DFT (r2SCAN) predicts that kotulskite (PdTe) [P6_3/mmc, #194] has a D(E) averaged from about 0.2 eV below to about 0.2 eV above E_F of 0.471 states/eV per atom and a ⟨v_F⟩ of 5.934 10⁵ m/s.
LAK predicts that Sn3Ge5 [Cm, #8] (+2.25% shear deformation between [010] and [100]) has a D(E) averaged from about 0.2 eV below to about 0.2 eV above E_F of 0.081 states/eV per atom.
AM05 predicts that Ni3Cu3Sn2 [P-6m2, #187] has a D(E) averaged from about 0.2 eV below to about 0.2 eV above E_F of 0.538 states/eV per atom.
rev-vdW-DF2 predicts that a sheet of CoTe2 (two layers, turned 180°, Te over Te) has a D(E) averaged from about 0.2 eV below to about 0.2 eV above E_F of 0.591 states/eV per atom.
DFT (LDA) gives AgAl3 [I4/mmm] a D(E) averaged from about 0.2 eV below to about 0.2 eV above E_F of 0.328 states/eV per atom and a ⟨v_F⟩ of 13.38 10⁵ m/s.
DFT (LDA) predicts that HfTiN2 [P-6m2] has a D(E) averaged from about 0.2 eV below to about 0.2 eV above E_F of 0.253 states/eV per atom and a ⟨v_F⟩ of 5.258 10⁵ m/s.
DFT (LDA) gives ScCu2 [I4/mmm] a D(E) averaged from about 0.2 eV below to about 0.2 eV above E_F of 0.374 states/eV per atom and a ⟨v_F⟩ of 5.091 10⁵ m/s.
PBE+D3(BJ) predicts that HfNbSe4 [P2/m, #10] has a D(E) averaged from about 0.2 eV below to about 0.2 eV above E_F of 0.422 states/eV per atom.
DFT-PBEsol gives omega-Ti a D(E) averaged from about 0.2 eV below to about 0.2 eV above E_F of 0.949 states/eV per atom, a ⟨v_F⟩ of 2.322 10⁵ m/s, a polycrystalline shear modulus in the Voigt-Reuss-Hill approximation of 63.68 GPa, a Young's modulus (Voigt–Reuss–Hill average) of 162.3 GPa, a C11 of 205.1 GPa and a C12 of 88.54 GPa. In the lab, it shows a shear modulus of 60 GPa (polycrystal, resonant ultrasound), a Young's modulus of 152 GPa (polycrystal, resonant ultrasound), a C11 of 178.9 GPa (300 K, measured polycrystal stiffness) and a C12 of 90.2 GPa (300 K, measured polycrystal stiffness).
DFT-PBE gives VSe [P6_3/mmc, #194] (remark: not the ground state) a D(E) averaged from about 0.2 eV below to about 0.2 eV above E_F of 0.752 states/eV per atom, a ⟨v_F⟩ of 2.729 10⁵ m/s, a spin polarization around the Fermi energy of 51.72 % and a largest single-site spin moment (m_max) of 2.038 μ_B.
DFT (r2SCAN) gives anti-NiAs-type NbN (+1% (0001) biaxial strain) a D(E) averaged from about 0.2 eV below to about 0.2 eV above E_F of 0.186 states/eV per atom, a ⟨v_F⟩ of 4.610 10⁵ m/s, a free-carrier plasma energy averaged over all directions of 3.196 eV, an unscreened plasma energy in the basal plane of 2.987 eV, a c-axis Drude plasma frequency of 3.577 eV and a ρ × λ (directional average) of 23.78 10⁻¹⁶ Ω m². As measured, NbN (Fm-3m) has a plasma energy of 10.6 eV (film, ellipsometry), a plasma energy of 9.15 eV (film, Drude-Lorentz fit to a published dielectric function) and a plasma energy of 8.89 eV (film, Drude-Lorentz fit to a published dielectric function).
WC predicts that A15 V3Si [Pm-3n, #223] has a D(E) averaged from about 0.2 eV below to about 0.2 eV above E_F of 1.509 states/eV per atom.
DFT (r2SCAN) predicts that NbMo [Pm-3m, #221] has a D(E) averaged from about 0.2 eV below to about 0.2 eV above E_F of 0.563 states/eV per atom, a ⟨v_F⟩ of 8.669 10⁵ m/s, a polycrystalline shear modulus in the Voigt-Reuss-Hill approximation of 79.83 GPa, a Young's modulus (Voigt–Reuss–Hill average) of 214.2 GPa, a free-carrier plasma energy averaged over all directions of 8.349 eV and a ρ × λ (directional average) of 6.522 10⁻¹⁶ Ω m².
DFT (r2SCAN) predicts that AuPd2Sn [P-6m2, #187] has a D(E) averaged from about 0.2 eV below to about 0.2 eV above E_F of 0.302 states/eV per atom, a ⟨v_F⟩ of 7.122 10⁵ m/s, a free-carrier plasma energy averaged over all directions of 5.021 eV, an unscreened plasma energy in the basal plane of 4.661 eV, a c-axis Drude plasma frequency of 5.674 eV and a ρ × λ (directional average) of 16.25 10⁻¹⁶ Ω m².
DFT (r2SCAN) predicts that CsCl-type RuAl (+2.4% (001) biaxial strain) has a D(E) averaged from about 0.2 eV below to about 0.2 eV above E_F of 0.770 states/eV per atom, a ⟨v_F⟩ of 5.664 10⁵ m/s, a free-carrier plasma energy averaged over all directions of 7.842 eV, an unscreened plasma energy in the basal plane of 7.793 eV, a c-axis Drude plasma frequency of 7.940 eV and a ρ × λ (directional average) of 5.745 10⁻¹⁶ Ω m².
MS2 gives Heusler ScPt2In a D(E) averaged from about 0.2 eV below to about 0.2 eV above E_F of 0.433 states/eV per atom and a ⟨v_F⟩ of 7.803 10⁵ m/s.